Calculated properties

* Rb3Pm2HoTe6 in C2/m: r2SCAN+rVV10 shifted to the HSE06 gap refractive index at long wavelengths 2.48, electronic permittivity 6.14, refractive index at 589 nm 2.79, birefringence at long wavelengths 0.164, birefringence at 589 nm 0.304, onset of direct absorption at 1 per μm 2.75 eV
* orthorhombic MnGaSe3 in Pnma, #62, 300 K: r²SCAN median speed (heat carriers along the worst direction) 1.7 km/s, median lifetime (heat carriers along the worst direction) 79 ps
* monoclinic Cu2HgGeTe3S in Cm, #8, electrons: r2SCAN with spin–orbit coupling (remark: The undoped crystal's own electrons and holes change the coefficient by 10 μV/K or more up to 10¹⁹ per cm³ at 300 K, up to 10¹⁹ at 600 K and up to 10²⁰ at 900 K, and the second set's often at heavier doping and lower temperature too. Those values, of which some even have their sign reversed, hang on the overlap, and on giving electrons and holes the same relaxation time. r2SCAN can close a real gap. HSE06 gives these bands a gap of 0.27 eV) Seebeck coefficient at 600 K (doping 1e+18 per cm³) -9 μV/K, Seebeck coefficient at 600 K (doping 1e+19 per cm³) -22 μV/K, Seebeck coefficient at 600 K (doping 1e+20 per cm³) -80 μV/K
* EuCl2 in Pnma: r2SCAN+rVV10 energy above hull 0.0 meV/atom, cohesive energy 4.51 eV/atom, density 5.04 g/cm³; vs experiment: density = 4.9 g/cm³ (PbCl2 type, 298 K, X-ray diffraction)
* orthorhombic Na2LaTcN4 in Pmn21, #31: r²SCAN formation energy -0.68 eV per atom
* monoclinic Ba4Y3LuO10 in Cm, #8, -1% (010) biaxial strain: r²SCAN lowest optical phonon at the zone centre (negative if imaginary) 66.73 cm⁻¹, mean electronic relative permittivity 3.737, long-wavelength refractive index (mean over directions) 1.933
* tetragonal VCoAl2 in P4/mmm, #123: r²SCAN wavelength (dip in reflectance) 420 nm, reflectance (dip in reflectance) 41 %
* BaAs2O6 in C2/c, O vacancy, site 8f at 0.18 0.38 0.04: DD-RSH-CAM transition level above valence band (+2/0) 3.86 eV, transition level below conduction band (+2/0) 3.30 eV
* 21R-SiC, carbon self-interstitial, under the most favorable growth conditions for the defect: r2SCAN with HSE06 band edges formation energy with Fermi level at valence band top (charge +2) 4.04 eV, formation energy with Fermi level at valence band top (charge +1) 4.83 eV, formation energy with Fermi level at valence band top (charge 0) 6.43 eV, formation energy with Fermi level at valence band top (charge -1) 9.26 eV, formation energy with Fermi level at valence band top (charge -2) 12.40 eV
* monoclinic K2NaInI4 in P2/m, #10, under uniaxial strain of +0.75% in the [010] direction: PET-OMAD-S (machine-learned potential) volume 39.9 Å³ per atom
* monoclinic VPd6Au3 in P21/m, #11: r²SCAN states at the Fermi level 0.64 per eV per atom
* trigonal Ra2NH in P-3m1, #164: r2SCAN+rVV10 shifted to the HSE06 gap calculated onset above band gap 0.69 eV, onset of direct absorption at 10 per μm 2.69 eV, direct absorption at 589 nm 0.00 per μm, efficiency of an ideal solar cell 0.5 μm thick by direct absorption 8.9 %
* Sr2SiO4 in Fddd: r²SCAN shear modulus 30.4 GPa, Young's modulus 82.3 GPa, Poisson ratio 0.35, density 4.20 g/cm³, hydrostatic bulk modulus 90.6 GPa, universal anisotropy index 2.4; vs experiment: Sr2SiO4 (phase not stated): density = 4.506 g/cm³
* orthorhombic Y2Pt9Al16 in Immm, #71: r²SCAN colour CIELAB (L*) 76, colour CIELAB (a*) 2, colour CIELAB (b*) 6, colour CIELAB (C*) 7
* monoclinic TaPt8Al2 in C2/m, #12: r²SCAN colour CIELAB (L*) 79, colour CIELAB (a*) 0.00, colour CIELAB (b*) -1, colour CIELAB (C*) 1
* In2P2O7 in P21/c: r²SCAN mean Bader charge (In) 1.53 e, mean Bader charge (P) 3.88 e, mean Bader charge (O) -1.55 e
* monoclinic La2NH3 in C2/m, #12: HSE calculated least direct gap 2.66 eV, calculated band gap with spin-orbit coupling 2.39 eV
* olivine-type Ca2GeO4, antimony-for-germanium substitution: r2SCAN with HSE06 band edges unpaired electrons (charge +1) 0.00, unpaired electrons (charge 0) 1, unpaired electrons (charge -1) 0.00
* anatase TiO2 in I41/amd, #141, shear strain of +4.5% between the [100] and [001] directions: r²SCAN (remark: doubtful) mean lattice thermal conductivity at 300 K 9.047 W/(m K), lattice thermal conductivity across the c axis at 300 K 10.80 W/(m K), lattice thermal conductivity along the c axis at 300 K 5.536 W/(m K), mean lattice thermal conductivity at 300 K with a single isotope of each element 9.075 W/(m K); vs experiment: TiO2 (I41/amd): thermal conductivity = 13.9 W/(m K) (film, 345 nm, in the basal plane, 295 K, beam-offset time-domain thermoreflectance), thermal conductivity = 4.3 W/(m K) (film, 345 nm, along c, 295 K, time-domain thermoreflectance); TiO2 (anatase, I41/amd): thermal conductivity = 5.7 W/(m K) (300 nm polycrystalline sputtered film, through-thickness, electrical conductivity below 3 S/m, pulsed light heating thermoreflectance)
* Ir2Si/silicon(110), with Al segregation: r²SCAN interface energy -0.50 J/m²
* NaYTl2Cl6 in R-3: GGA-PBEsol volume 28.9 Å³ per atom
* cubic Hg3CdTe4 (310) in P-43m, #215: r²SCAN surface energy 0.24 J/m²
* WPt3Zn2 in P4/mmm: r²SCAN width of hyperbolic range 0.00 eV, mean interband ε2 from 800 to 2500 nm 34
* PtCu4Si in C2/m: r²SCAN elastic constant (C44) 88.6 GPa, elastic constant (C55) 59.0 GPa, elastic constant (C66) 55.9 GPa, elastic constant (C15) 17.0 GPa, elastic constant (C25) 16.3 GPa, elastic constant (C35) -59.2 GPa
* hexagonal Zr5Al3C(10-11)/trigonal selenium(10-10) interface: r2SCAN+rVV10 shortest distance across 2.08 Å, interface dipole -1.22 eV
* tetragonal IrCuAu in P4/nmm, #129: r²SCAN plasma frequency 5.30 eV, rms Fermi velocity 6.82 ×10⁵ m/s, resistivity times mean free path 13.6 ×10⁻¹⁶ Ω m², lowest plasma frequency 4.12 eV, highest plasma frequency 5.80 eV, resistivity times mean free path along best axis 11.4 ×10⁻¹⁶ Ω m²
* monoclinic AuAs2Te in P2/m, #10: r²SCAN formation energy 0.07 eV per atom
* BaFe6Co6B6 in R-3m: r²SCAN volume 10.6 Å³ per atom
* orthorhombic Ca3SbAs in Pmmn, #59: r2SCAN+rVV10 magnetic moment 0.00 μB per atom
* orthorhombic YBO2Te in Cmc21, #36: r²SCAN (remark: signs depend on the cell's orientation) second-harmonic coefficient (d31) 1.71 pm/V, second-harmonic coefficient (d32) 0.94 pm/V, second-harmonic coefficient (d33) -0.87 pm/V
* tetragonal Ti2Rh9Pd in P4/mmm, #123: r²SCAN shear modulus 130 GPa, Young's modulus 333 GPa, Poisson ratio 0.28, density 11.2 g/cm³, hydrostatic bulk modulus 252 GPa, universal anisotropy index 0.55
* rhombohedral Pb4Bi2Te7 in R-3m, #166: r2SCAN+rVV10 electrons per atom (filled shells, Te 5s) 1.8, band centre from the valence band top (filled shells, Te 5s) -10.76 eV, electrons per atom (filled shells, Te 5p) 4.4, band centre from the valence band top (filled shells, Te 5p) -2.18 eV